Experiment gives TbIr2Si2 (I4/mmm) a volume of 16.22 Å³/atom (diffraction). r2SCAN meta-GGA gives TbIr₂Si₂ [P4/nmm] a mean atomic volume of 17 Å³ per atom.

r2SCAN meta-GGA gives Zn₅CdSiO₈ [Immm] a mean atomic volume of 11 Å³ per atom.

r2SCAN+rVV10 predicts that La₇AsBr₁₂ [R-3] has a mean atomic volume of 35 Å³ per atom.

r2SCAN meta-GGA predicts that VPdPt₆ [P4/mmm] has a mean atomic volume of 15 Å³ per atom.

r2SCAN meta-GGA predicts that Pd₈Au₂In [C2/m] has a mean atomic volume of 16 Å³ per atom.

r2SCAN+rVV10 gives NiCoSnS₄ [P4₁22] (no spin) a mean atomic volume of 17 Å³ per atom.

Measurements on K4BeP2 (R-3m) find a volume of 32.36 Å³/atom (diffraction). PET-OMAD-S (machine-learned potential) predicts that K4BeP2 [R-3m] has a mean atomic volume of 31 Å³ per atom.

DFT (PBEsol) gives Be₂GeSiSb₄ [I-4] a mean atomic volume of 24 Å³ per atom.

MACE-MPA-0 (machine-learned potential) gives CdZnS₂ [R3m] a mean atomic volume of 23 Å³ per atom.

r2SCAN+rVV10 gives YScTe₃ [P2₁/m] a mean atomic volume of 33 Å³ per atom.

In experiments on unstrained AuIn2 (Fm-3m), the volume is 22.91 Å³/atom (diffraction). r2SCAN meta-GGA gives blue gold (AuIn₂) (-0.75% uniaxial strain along [111]) a mean atomic volume of 24 Å³ per atom.

r2SCAN meta-GGA predicts that Ca₃Au₂As [P-3m1] has a mean atomic volume of 24 Å³ per atom.

PET-MAD-S 1.6+D3(BJ) (machine-learned potential) gives LiBa₂CuSb₂ [P-6m2] a mean atomic volume of 30 Å³ per atom.

DFT (PBEsol) predicts that PtCuF₄ [Immm] has a mean atomic volume of 13 Å³ per atom.

PET-MAD-S 1.6 (machine-learned potential) gives Cs₃RbF₄ [Im-3m] a mean atomic volume of 23 Å³ per atom.

Measurements on unstrained Mo (Im-3m) find a volume of 15.57 Å³/atom (diffraction). r2SCAN meta-GGA predicts that bcc Mo (-0.8% biaxial strain in the (110) plane) has a mean atomic volume of 15 Å³ per atom.